Simulation summary

| Crystal | Space group | Case | Functional | Remark | Highest zone-center phonon [cm⁻¹] | experiment |
|---|---|---|---|---|---|---|
| tetragonal CrCo₂NiN | P4/mmm | - | SevenNet-l3i5 (machine-learned potential) | without LO-TO splitting | 641 | - |
| olivine-type Mg₂GeS₄ | - | - | DFT (r2SCAN) | without LO-TO splitting | 430 | - |
| hexagonal LaTeF | P6̄m2 | - | DFT (r2SCAN) | without LO-TO splitting | 251 | - |
| orthorhombic OsOCl₂ | Immm | - | rVV10 | without LO-TO splitting | 815 | - |
| trigonal ordered Mg₀.₂₅Hg₀.₇₅S | P3m1 | shear strain of +4.5% between the [11̄00] and [0001] directions | DFT (r2SCAN) | without LO-TO splitting | 346 | - |
| sodalite-type strontium sulfoaluminate | I4̄3m | - | DFT (r2SCAN) | has imaginary modes; without LO-TO splitting | 1124 | - |
| orthorhombic SrHfO₃ (strontium hafnate) | Cmcm | -1.5% equibiaxial strain in (010) | DFT (r2SCAN) | without LO-TO splitting | 839 | - |
| monoclinic Mn₂TiSe₆ | C2/m | - | r²SCAN+rVV10 | has imaginary modes; without LO-TO splitting | 306 | - |
| L21 MnCo₂Ge | - | under 2.5 GPa | PET-OMat-S (machine-learned potential) | without LO-TO splitting | 271 | - |
| Rb3I2Cl | P-3m1 | - | r²SCAN+rVV10 | without LO-TO splitting | 129 | - |
| monoclinic BAl₄Sb₅ | Cm | - | DFT (PBEsol) | without LO-TO splitting | 529 | - |
| rhombohedral HgZn₄SSe₄ | R3m | +0.5% equibiaxial strain in (101̄0) | DFT (PBEsol) | without LO-TO splitting | 311 | - |
| tetragonal Cd₂AsI | I4̄2d | under 2 GPa | DFT (PBEsol) | without LO-TO splitting | 259 | - |
| monoclinic CuCrHfS₄ | Cm | - | DFT (r2SCAN) | without LO-TO splitting | 391 | - |
| cubic PdFe | Pm3̄m | using the CoFe cell parameters | MACE-MPA-0 (machine-learned potential) | without LO-TO splitting | 287 | - |
| trigonal Cd₃HgBe₂Te₆ | P3m1 | - | DFT (r2SCAN) | without LO-TO splitting | 473 | - |
| orthorhombic CsLuGeO₄ | Pna2₁ | - | r²SCANh | without LO-TO splitting | 906 | - |
| L12 NbRu3 | Pm-3m | +2% uniaxial strain along [001] | hybrid DFT (HSE06) | without LO-TO splitting | 202 | - |
| cubic HgO₂ (mercury peroxide) | Pa3̄ | under 15 GPa | MACE-MPA-0 (machine-learned potential) | without LO-TO splitting | 754 | - |
| chalcopyrite CuInSe2 | I-42d | +2.4% biaxial strain in the (110) plane | DFT (PBEsol) | without LO-TO splitting | 202 | unstrained CuInSe2 (I-42d): highest zone-centre phonon = 212 cm⁻¹ (unpolarised far-infrared reflectivity) |
| cubic Si (silicon) | Ia3̄ | - | DFT (r2SCAN) | without LO-TO splitting | 462 | Si (diamond cubic, Fd-3m): highest zone-centre phonon = 520 cm⁻¹ (single crystal, micro-Raman) |
| orthorhombic Ti₂MoAlN₂ | Imm2 | under 8 GPa | PET-MAD-S 1.6 (machine-learned potential) | without LO-TO splitting | 714 | - |
| P2Se3 | P21/c | - | r²SCAN+rVV10 | without LO-TO splitting | 398 | - |
| monoclinic PbSnSSe | P2/m | +1.6% biaxial (010) strain at constant perpendicular cell length | DFT (PBEsol) | without LO-TO splitting | 197 | - |